Simulation summary

RbCaO3(O2)2 in Pm by r2SCAN → mass density 3.01 g/cm^3, formation energy ΔE$_{cp}$ relative to the most competing phases 84 meV/atom, atomisation energy per atom 3.48 eV per atom
Mg1 O3 Te1 in P6$_{3}$mc by r2SCAN+rVV10 → mass density 4.61 g/cm^3, formation energy ΔE$_{cp}$ relative to the most competing phases 37 meV/atom, atomisation energy per atom 4.50 eV per atom
Nb2 O12 Se2 Te1 in P$\bar{1}$, spin-unpolarized by HSE06+D3 → atomic volume 13.8 A^3/atom
beryllium-doped GaAs with a dopant concentration of 10^20.7 cm⁻³, grown at 875 °C and anion share 1 by VASP (PBEsol with hybrid band edges) → log₁₀(p/cm⁻³) 20.20, supersaturation expressed as a chemical potential difference 0.273 eV
Br1 Cd1 F2 Tl1 in P4mm by rev-vdW-DF2 → calculated VBM–CBM gap 2.66 eV
wurtzite ZnS in P6$_{3}$mc by LDA → lowest zone-center optical phonon frequency (negative if imaginary) 71.86 cm-1
F13 K3 Mg2 Ti2 in Amm2 by r2SCAN+U → atomic volume 14.5 A^3/atom
CsCl-type CsI in Pm$\bar{3}$m, at p = 4 GPa by PBEsol+D3(BJ) → atomic volume 36.2 A^3/atom [measured: CsI (Pm-3m) at ambient pressure: volume = 47.62 Å³/atom (diffraction)]
shandite-type Rh$_{3}$Pb$_{2}$Se$_{2}$ by PBEsol → superconducting coherence length in the clean limit 682 nm, twice the first moment of the Eliashberg function α²F(ω) 98 meV², defect-free London length λ$_{L}$ 84 nm, electron-phonon-coupling-weighted log-average phonon energy 10.8 meV
Co1 Li2 Rh1 S4 in P$\bar{3}$m1, temperature: 300, bands: hse06, carriers: holes, doping: 19 by r2SCAN's bands fitted to HSE06's (with spin-orbit coupling) → HSE06+SOC band gap of the bands used 1.74 eV
KNi2S3 in R-3m by PBEsol, on the structure from r2SCAN, of the electrons alone, at long wavelengths → n$_{PBEsol}$ 3.594, birefringence Δn calculated with PBEsol 1.907
cubic K$_{3}$AlF$_{6}$ by HSE06, on the structure from r2SCAN → high-frequency dielectric constant (HSE06) 1.87
Cu3Ge4Te2I7 in P3m1 by r2SCAN → electron band mass 0.69 m_e
N1 Ta1 V1 in P4/nmm by r2SCAN → lowest zone-center optical phonon frequency (negative if imaginary) 109.2 cm-1, ab-plane electron-phonon resistivity at room temperature 10.26 μΩ-cm, c-axis electron-phonon resistivity at room temperature 58.11 μΩ-cm, electron-phonon coupling parameter 0.351, electron mean free path (EMFP) at room temperature 9.213 nm
YCd4PO4 in P4/mmm by SevenNet-l3i5 (machine-learned potential) → formation energy -1.25 eV per atom
LiAuS in Fddd by r2SCAN+D4 → atomic volume 18.7 A^3/atom [measured: volume = 18.69 Å³/atom (153 K, diffraction)]
cooperite (PtS), ε$_{biax}$ = -1.5% in the (001) plane by PBE → energy relative to the unstrained structure 4.308 meV/atom, average in-plane normal stress (+ tensile, − compressive) -2.321 GPa
H1 Na1 in Fm$\bar{3}$m by r2SCAN+rVV10 → formation energy -0.30 eV per atom [measured: formation enthalpy = -56.3 kJ/mol (at 298 K, from a table of selected values)]
monoclinic Li$_{2}$ZrO$_{3}$ in C2/c by HSE06@PBE → calculated smallest valence-to-conduction band gap at the same k-point 5.855 eV [measured: smallest direct gap = 5.5 eV (powder, UV-vis diffuse reflectance)]
vacancy-ordered double perovskite Rb$_{2}$PtBr$_{6}$ in Fm$\bar{3}$m by PBE → mass density 4.52 g/cm^3, formation energy ΔE$_{cp}$ relative to the most competing phases -100 meV/atom, atomisation energy per atom 2.74 eV per atom
Br2 In1 Tl1 in Pmma by DD-RSH-CAM with spin-orbit coupling → calculated VBM–CBM gap 1.99 eV
Al1 Cu1 Ti2 in I4/mmm by r2SCAN → in-plane ρλ product 6.758 10⁻¹⁶ Ω m², ρλ along the c-axis 10.25 10⁻¹⁶ Ω m²
Fe2 O5 Sr2 in Cmmm by r2SCAN+U → mass density 5.21 g/cm^3, formation energy ΔE$_{cp}$ relative to the most competing phases 30 meV/atom
Ag1 Cl6 Cs2 Rh1 in Fm$\bar{3}$m by r2SCAN → magnetic moment 0.00 μB per atom